{"formula": "In2C3N6", "sg": "C2/m", "case": "+3% uniaxial strain along [100], other dimensions held", "xc": "PBEsol", "remark": "without LO-TO splitting", "highest zone-center phonon frequency [cm⁻¹]": 2079}
{"formula": "CuTaF6", "sg": "I4/m", "xc": "r2SCAN", "remark": "has imaginary modes; without LO-TO splitting", "highest zone-center phonon frequency [cm⁻¹]": 659}
{"formula": "Al4Ag", "sg": "R-3m", "case": "[11-20] axis strained uniaxially by +2%", "xc": "PBEsol", "remark": "without LO-TO splitting", "highest zone-center phonon frequency [cm⁻¹]": 334}
{"formula": "rhombohedral potassium niobate", "sg": "R3m", "xc": "r2SCAN", "remark": "without LO-TO splitting", "highest zone-center phonon frequency [cm⁻¹]": 591, "experiment": "highest zone-centre phonon 600 cm⁻¹ (A1(TO) frequency)"}
{"formula": "Ca3Se2Te", "sg": "P-3m1", "case": "pressurized to 3 GPa", "xc": "r2SCAN", "remark": "without LO-TO splitting", "highest zone-center phonon frequency [cm⁻¹]": 262}
{"formula": "FrVP2O8", "sg": "C2/m", "xc": "r2SCAN+U", "remark": "has imaginary modes; without LO-TO splitting", "highest zone-center phonon frequency [cm⁻¹]": 1238}
{"formula": "CsKSe", "sg": "P4/nmm", "xc": "PET-OMAD-S+D3(BJ) (machine-learned potential)", "remark": "without LO-TO splitting", "highest zone-center phonon frequency [cm⁻¹]": 161}
{"formula": "Sr2ZnBiAs", "sg": "Cmc21", "xc": "r2SCAN+rVV10", "remark": "without LO-TO splitting", "highest zone-center phonon frequency [cm⁻¹]": 227}
{"formula": "Au3TaSe2Te2", "sg": "Cmm2", "xc": "PET-OMAD-S (machine-learned potential)", "remark": "without LO-TO splitting", "highest zone-center phonon frequency [cm⁻¹]": 244}
{"formula": "AlNa2I3", "sg": "Immm", "xc": "PBEsol", "remark": "without LO-TO splitting", "highest zone-center phonon frequency [cm⁻¹]": 149}
{"formula": "Pt2Ge3SeTe4", "sg": "Imm2", "xc": "r2SCAN", "remark": "without LO-TO splitting", "highest zone-center phonon frequency [cm⁻¹]": 176}
{"formula": "La2Rh", "sg": "R-3m", "xc": "SevenNet-0 (machine-learned potential)", "remark": "without LO-TO splitting", "highest zone-center phonon frequency [cm⁻¹]": 113}
{"formula": "3R-molybdenum diselenide", "case": "[11-20] axis strained uniaxially by +0.75%", "xc": "r2SCAN+D3(BJ)", "remark": "without LO-TO splitting", "highest zone-center phonon frequency [cm⁻¹]": 353, "experiment": "MoSe2 (bilayer, P63/mmc): highest zone-centre phonon 354 cm⁻¹ (few layers, 2 layers, 4 K, near-resonant Raman)"}
{"formula": "vanadium dioxide", "sg": "Pbca", "xc": "r2SCAN+U", "remark": "without LO-TO splitting", "highest zone-center phonon frequency [cm⁻¹]": 843, "experiment": "VO2 (low-temperature phase, P21/c): highest zone-centre phonon 710 cm⁻¹ (infrared-active, E perpendicular to a_m, infrared spectroscopy)"}
{"formula": "Ba4SeTe3", "sg": "Cmmm", "case": "-1.6% biaxial strain in the (001) plane", "xc": "r2SCAN", "remark": "without LO-TO splitting", "highest zone-center phonon frequency [cm⁻¹]": 124}
{"formula": "CdLi2GeSe2Te2", "sg": "Fmm2", "xc": "r2SCAN", "remark": "without LO-TO splitting", "highest zone-center phonon frequency [cm⁻¹]": 362}
{"formula": "BeKP", "sg": "P-6m2", "xc": "PET-MAD-S 1.6+D3(BJ) (machine-learned potential)", "remark": "without LO-TO splitting", "highest zone-center phonon frequency [cm⁻¹]": 612}
{"formula": "KH3F4", "sg": "R-3c", "xc": "r2SCAN", "remark": "without LO-TO splitting", "highest zone-center phonon frequency [cm⁻¹]": 3189}
{"formula": "HgKF3", "sg": "Pm-3m", "xc": "r2SCAN", "remark": "has imaginary modes; without LO-TO splitting", "highest zone-center phonon frequency [cm⁻¹]": 403}
{"formula": "SnCdPb2Se4", "sg": "R3m", "case": "[0001] axis strained uniaxially by -1.6%", "xc": "MACE-MPA-0 (machine-learned potential)", "remark": "without LO-TO splitting", "highest zone-center phonon frequency [cm⁻¹]": 165}
{"formula": "RuLaBa2O6", "sg": "R-3", "xc": "PBEsol", "remark": "not the ground state; without LO-TO splitting", "highest zone-center phonon frequency [cm⁻¹]": 729}
{"formula": "Co3PtN", "sg": "Pm-3m", "case": "+2% biaxial strain in the (001) plane", "xc": "r2SCAN", "remark": "without LO-TO splitting", "highest zone-center phonon frequency [cm⁻¹]": 670}
{"formula": "Al2BiLaO6", "sg": "Imm2", "xc": "r2SCAN", "remark": "without LO-TO splitting", "highest zone-center phonon frequency [cm⁻¹]": 764}
{"formula": "beta-lithium nitride", "sg": "P63/mmc", "xc": "r2SCAN", "remark": "has imaginary modes; without LO-TO splitting", "highest zone-center phonon frequency [cm⁻¹]": 628}
{"formula": "NbRh", "sg": "P4/mmm", "xc": "r2SCAN", "remark": "has imaginary modes; without LO-TO splitting", "highest zone-center phonon frequency [cm⁻¹]": 218}
{"formula": "quadruple perovskite Fe4Cu3ErO12", "xc": "r2SCAN+U", "remark": "without LO-TO splitting", "highest zone-center phonon frequency [cm⁻¹]": 613}
{"formula": "TiZr3P2Te4", "sg": "Pm", "case": "constrained to the Zr3TiP2Se4 lattice", "xc": "r2SCAN+D3(BJ)", "remark": "without LO-TO splitting", "highest zone-center phonon frequency [cm⁻¹]": 410}
{"formula": "YCaSe2", "sg": "P4/mmm", "xc": "PET-OMAD-S (machine-learned potential)", "remark": "without LO-TO splitting", "highest zone-center phonon frequency [cm⁻¹]": 234}
{"formula": "BiAlNaH", "sg": "P63mc", "xc": "PET-OMat-S (machine-learned potential)", "remark": "without LO-TO splitting", "highest zone-center phonon frequency [cm⁻¹]": 1584}
{"formula": "Mo2Nb", "sg": "Cmcm", "case": "pressurized to 4 GPa", "xc": "HSE06", "remark": "without LO-TO splitting", "highest zone-center phonon frequency [cm⁻¹]": 278}
{"formula": "ZnCuPt2", "sg": "P4/mmm", "xc": "PBEsol", "remark": "without LO-TO splitting", "highest zone-center phonon frequency [cm⁻¹]": 225}
{"formula": "Zn4CdS2Te3", "sg": "R3m", "xc": "SevenNet-l3i5 (machine-learned potential)", "remark": "without LO-TO splitting", "highest zone-center phonon frequency [cm⁻¹]": 283}